Simulation summary

RbFe2Se3 in Cmcm, No. 63
functional: r2SCAN + SOC
magnetocrystalline anisotropy constant: 0.15 MJ/m³
magnetic anisotropy energy (MAE): 0.072 meV per magnetic atom

C12H24MnN6O2S4 in P21/c, No. 14, under 4 GPa
functional: r2SCAN+rVV10
magnetic moment per atom: 0.10 Bohr magnetons per atom

NaBa3BiO6 in R-3c, No. 167
functional: DFT-r2SCAN
pressure coefficient of the band gap dE_g/dP: 55.7 meV/GPa
calculated dE_g/d ln V: -4.58 eV
calculated direct-gap volume deformation potential aV: -4.61 eV
bulk modulus: 82.1 GPa

Ba2TmCu3O6 in P4/mmm, No. 123, (102) slab, outermost layer O (out of CuO), subsurface Tm, from the bulk band edges
functional: DFT-r2SCAN
remark: 4f levels left out
surface electron affinity: 4.30 eV

RbO in Cmce, No. 64
functional: MACE-MPA-0 (machine-learned potential)
volume per atom: 23.5 Å3/atom

ScPtP in F-43m, No. 216
functional: r2SCAN+rVV10
formation energy from the elements: -1.23 eV/atom

RbIrTe2 in R-3m, No. 166, (11-20) slab, film 10.3 angstroms in thickness
functional: DFT-HSE06
VBM depth below vacuum: 3.61 eV

Mg2SiO4 (dimagnesium silicate) in P-3m1, No. 164, Li_Mg, 3f position, fractional coordinates 0.5, 0, 0.5, optimal growth conditions for forming this defect
functional: r2SCAN with HSE06 band edges
remark: further charges may be stable
E_form at the VBM (q = 0): 1.50 eV
E_form at the VBM (q = -1): 3.38 eV

In2PaI4Cl2 in C2/m, No. 12
functional: r2SCAN+rVV10
magnetic moment per atom: 0.11 Bohr magnetons per atom

bixbyite In2O3 in Ia-3, Be on In's site
functional: DFT-HSE06
remark: the host may rearrange around Be_In(+1)
magnetic moment (q = +1): 2 μ_B

Ba3V2O8(0001)/rhombohedral Al2O3(0001) interface
functional: r2SCAN+rVV10 with HSE06 band edges
valence band step from Al2O3 to Ba3V2O8: 0.0157 eV
conduction band step from Al2O3 to Ba3V2O8: -2.84 eV

ScAmO3 in Pnma, No. 62
functional: DFT-r2SCAN
electron effective mass along the b axis: 3.3 m0
conduction-band effective mass along a: 14 m0
me* along c: 22 m0

TaGaTiOx glass (Ta:Ga:Ti = 52:26:22)
functional: r2SCAN+rVV10
remark: a learned potential made the glass; this method failed its lab check; its conductivities tend to be low
κAF at 300 K: 0.754 W/(m·K)
α(300 K): 0.323 mm²/s

TiVWCr in F-43m, No. 216
functional: DFT-r2SCAN
Ti 3d PDOS per atom integrated over occupied states: 2.9
barycentre of the filled part of the Ti 3d band referenced to the Fermi energy: -1.66 eV
V 3d PDOS per atom integrated over occupied states: 3.9
barycentre of the filled part of the V 3d band referenced to the Fermi energy: -1.62 eV
W 5d PDOS per atom integrated over occupied states: 5.1
barycentre of the filled part of the W 5d band referenced to the Fermi energy: -2.29 eV

Hf5Zr3O4 in Cm, No. 8
functional: DFT (LDA)
average DOS within approximately ±0.4 eV of the Fermi level: 0.444 states/eV per atom

SrAgSF in P4/nmm, electrons
functional: r2SCAN + SOC
Seebeck coefficient α for a doping density of 1e+18/cm³ at 300 K: -373 uV/K
Seebeck coefficient α for a doping density of 1e+19/cm³ at 300 K: -186 uV/K
Seebeck coefficient α for a doping density of 1e+20/cm³ at 300 K: -57 uV/K

CoTa2O6 (cobalt(II) tantalate) in P42/mnm, No. 136
functional: RPBE
formation energy from the elements: -2.22 eV/atom

HfSiS(001)/CaIn2P2(0001) stack
functional: r2SCAN+rVV10 with HSE06 band edges
remark: this method failed a lab check: a barrier's change between two metals on one substrate
n-type Schottky barrier height: 1.10 eV
p-type Schottky barrier height: 0.04 eV

CuAl in P6/mmm
functional: PET-OMat-S (machine-learned potential)
volume per atom: 15.2 Å3/atom
measured: CuAl (C2/m): volume = 14.03 Å³/atom (diffraction)

HfZrIn2 in Cmmm, No. 65
functional: DFT-r2SCAN
interband contribution to ε2 at 3 eV: 16
interband contribution to ε2 at 5 eV: 12

ScZr2Co in Pnma, No. 62, (110) slab, spin-unpolarized
functional: DFT-r2SCAN
surface energy γ: 1.74 J/m2

GaSiSe in R-3m, No. 166
functional: r2SCAN+rVV10
me*: 0.21 m0

Sr3Mg2Al7 in R-3m, No. 166
functional: DFT-r2SCAN
EFG Vzz (Mg): -0.90 ×10²¹ V/m²
Mg quadrupolar asymmetry parameter ηQ: 0.00
magnitude of the Mg quadrupole coupling constant: 4.31 MHz
highest-frequency Mg NQR line: 1.29 MHz

K2GeF6 in P63mc
functional: DFT-HSE06
electronic part of the relative permittivity (εel): 1.95
refractive index (RI): 1.40
birefringence: 0.007
reflectivity below the band gap: 0.027
electronic dipole polarizability: 7.47 Å³ per formula unit
measured: K2GeF6 (P-3m1): refractive index = 1.383 (at 589 nm, middle principal value)

ZrPtPdMg in F-43m
functional: DFT-HSE06
lowest ω_opt(Γ) (< 0 if imaginary): 77.54 1/cm

amorphous C38Si37H25 at 1.793 g/cm³
functional: r2SCAN+rVV10
remark: a learned potential made the glass; this method failed its lab check; its conductivities tend to be low
harmonic (Allen-Feldman) thermal conductivity at 100 K: 0.291 W/(m·K)
harmonic (Allen-Feldman) thermal conductivity at 150 K: 0.428 W/(m·K)
harmonic (Allen-Feldman) thermal conductivity at 200 K: 0.528 W/(m·K)
harmonic (Allen-Feldman) thermal conductivity at 250 K: 0.600 W/(m·K)
harmonic (Allen-Feldman) thermal conductivity at 400 K: 0.721 W/(m·K)
harmonic (Allen-Feldman) thermal conductivity at 500 K: 0.761 W/(m·K)

Ca2PdCu in Fm-3m, No. 225
functional: DFT (LDA)
calculated VBM–CBM gap: 0.00 eV

TiAlN2 in Pmmn, No. 59
functional: PBEsol+DMFT
maximum dynamically screened moment of a d shell in the paramagnetic state: 0.124 μ_B
maximum short-time (τ = 0) d-shell moment: 1.422 μ_B
quasiparticle mass enhancement factor m*/mb: 1.194

Au10ZnIn6 in C2/m, No. 12
functional: DFT-r2SCAN
⟨q_Bader⟩(Au): -0.54 e
⟨q_Bader⟩(Zn): 0.51 e
⟨q_Bader⟩(In): 0.81 e

PbZrO3 (lead zirconium oxide) in P21/c, No. 14
functional: DFT-r2SCAN
RMS atomic displacement (O, a axis, 298 K): 0.104 Å
rms displacement of O along the b axis at 298 K: 0.091 Å
√⟨u_c²⟩ of O at 298 K: 0.102 Å

Y6P3Te2S in C2/m, No. 12
functional: DFT-r2SCAN
volume per atom: 24.7 Å3/atom

SrGeN2 in I-42d
functional: DFT-r2SCAN
volume per atom: 14.3 Å3/atom